NaNO3 in Ccc2 by DFT-r2SCAN → electronic permittivity by r2SCAN 1.73
Ge2PoO6 in P-31m, no. 162 by DFT-r2SCAN → electronic permittivity by r2SCAN 5.16
AgBiHgI6 in R3, no. 146 by DFT-r2SCAN → electronic permittivity by r2SCAN 6.41
LiGeI3 in P3m1, no. 156 by DFT-r2SCAN → electronic permittivity by r2SCAN 5.53
β-TeO3 by DFT-r2SCAN → electronic permittivity by r2SCAN 4.53
K2SiH2F4 in Imm2, no. 44 by DFT-r2SCAN → electronic permittivity by r2SCAN 2.08
CsMgAuS2 in Cmme by DFT-r2SCAN → electronic permittivity by r2SCAN 4.35
cotunnite-type PbBr2 by DFT-r2SCAN → electronic permittivity by r2SCAN 5.56
CO2 in I-42d by DFT-r2SCAN → electronic permittivity by r2SCAN 3.09
elpasolite Cs2KAlF6 in Fm-3m, no. 225 by DFT-r2SCAN → electronic permittivity by r2SCAN 2.18
MgP4 in P21/c by DFT-r2SCAN → electronic permittivity by r2SCAN 9.14
alpha-quartz GeO2 by DFT-r2SCAN → electronic permittivity by r2SCAN 2.95 [lab value: GeO2 (P42/mnm): electronic permittivity 4.1 (in the basal plane)]